Researchers measured UGeTe (I4/mmm, Z = 4, diffraction) and found that its unit-cell volume is 296.7 Å³.
When Mo (Im-3m, 2 atoms per cell, diffraction) is measured, the unit-cell volume is 30.84 Å³.
When CoTa2O6 (P42/mnm, Z = 2, 300 K, powder X-ray diffraction) is measured, the unit-cell volume is 205.5 Å³.
Researchers measured CsYbSe2 (hexagonal delafossite-type, AA stacking, P63/mmc, Z = 2, single crystal, 100 K, single-crystal X-ray diffraction) and found that its unit-cell volume is 245.8 Å³.